Within vdW-DF-cx, fluorite-type cobalt disilicide (at 15 GPa) is found to have a mean atomic volume of 11.9 Å³ per atom. Experimentally, CoSi2 (Fm-3m) at ambient pressure has a volume of 12.87 Å³/atom (diffraction). AuCu3-type Ga3Sc was studied in optB88-vdW, where its mean atomic volume equals 17.7 Å³ per atom. When it is measured, the volume is 17.17 Å³/atom (diffraction). Within HSE06@PBE, NbLaBa2O6 (C2/m) is found to have a calculated direct band gap of 5.174 eV. Within PET-OMat-S (machine-learned potential), zinc silicon nitride (R-3m) is found to have a single-crystal elastic constant C44 of 24.07 GPa, a Poisson's ratio νH in the Hill approximation of 0.342, a vL (polycrystal) of 7.524 km s⁻¹, a vt (polycrystal) of 3.688 km s⁻¹ and a Debye temperature from elastic constants of 597.4 K. Within r2SCAN+D4, TaNS (Pmmn) is found to have a mass density of 7.17 g cm⁻³ and an energy relative to the most stable decomposition products of 0 meV/atom. Be2RhMn (Fm-3m) was studied in DFT (r2SCAN), where its mass density equals 6.92 g cm⁻³, its atomisation energy per atom equals 4.56 eV/atom and its DOS at EF equals 0.247 per eV per atom. Within DFT (r2SCAN), Mg2NaRbF6 (R3) is found to have a calculated band gap of 7.56 eV. α-iron(III) oxide was studied in DFT (r2SCAN), where its mass density equals 5.32 g cm⁻³ and its atomisation energy per atom equals 5.26 eV/atom. Experiment gives it a density of 5.12 g/cm³ (hematite) and a cohesive energy of 2404.3 kJ/mol (standard enthalpy of atomisation at 298 K). AlB2-type yttrium diboride was studied in DFT-PBEsol, where its Debye temperature from elastic constants equals 800.6 K. CuLaTeSe (P3m1) was studied in DFT (r2SCAN), where its E_f equals -1.33 eV/atom. MgZnSi2P4 (P2221) was studied in hybrid DFT (HSE06), where its calculated band gap equals 2.00 eV. Ag3Ca (Pm-3m) was studied in DFT (r2SCAN) (remark: doubtful: it includes the strain energy of another functional's geometry), where its mixing enthalpy (reference states: Ca and Ag, both in space group Fm-3m) equals -113.1 meV/atom. lithium borocarbide (P63/mmc) ([1-100] axis strained by +1%, remaining dimensions unchanged) was studied in WC, where its calculated band gap equals 0.82 eV. Within DFT (r2SCAN), ordered Hf0.5Zr0.5S2 (P21/c) (remark: doubtful: it includes the strain energy of another functional's geometry) is found to have a relative energy vs. the P-4m2 polymorph of -164.5 meV/atom. Al2MgSe4 (R-3m) was studied in strained cells' stresses (r2SCAN+rVV10), where its longitudinal modulus M passed to AMSET equals 64 GPa. Within DFT-PBE, the neutral O self-interstitial in ZnCd2MgO4 (Pm) (32-atom supercell) is found to have a calculated largest spacing between adjacent energy levels near the Fermi level of 0.557 eV and a calculated gap between the highest occupied and lowest unoccupied levels of 0.557 eV. Within hybrid DFT (HSE06), Ac3Li3P4 (R-3m) is found to have a calculated smallest direct gap of 0.99 eV. Within PET-OMat-S (machine-learned potential), Sb2SeTe2 (Pm) is found to have a softest optical mode frequency at q = 0 (negative if unstable) of 37.76 cm⁻¹. rock-salt magnesium selenide was studied in DFT-PBEsol, where its arithmetic mean of the Voigt and Reuss shear moduli equals 44.38 GPa, its Young's modulus (Voigt–Reuss–Hill average) equals 108.5 GPa, its single-crystal elastic constant C11 equals 127.2 GPa, its single-crystal elastic constant C12 equals 33.95 GPa and its single-crystal elastic constant C44 equals 42.92 GPa. Within rev-vdW-DF2, copper germanium telluride (Pm) is found to have a mass density of 6.63 g cm⁻³, an energy relative to the most stable decomposition products of 40 meV/atom and a DOS at EF of 0.32 per eV per atom. In experiments on Cu2GeTe3 (phase not stated), the density is 5.92 g/cm³. Within r2SCAN+rVV10, Rb2P3 (Fmmm) is found to have a dimensionless Fröhlich parameter α (electrons) of 1.87, an electron Fröhlich polaron binding energy E_pol of 33.9 meV, a dimensionless Fröhlich parameter α (holes) of 2.07, a large hole polaron binding energy of 37.4 meV, a ⟨ħω_LO⟩ of 18 meV and a total (electronic + ionic) dielectric constant used for polaron modeling of 6.9. Co2LiAs2 (I4/mmm) was studied in DFT (r2SCAN), where its calculated band gap equals 0.00 eV. Within phonons alone in PBEsol, at 300 K, Bi2RuZr6 (P-62m) is found to have a 300 K mean free path of conduction electrons of 1.6 nm. BaSbS2F (P21) was studied in r2SCAN+rVV10, where its magnetic moment per atom equals 0.00 μB/atom.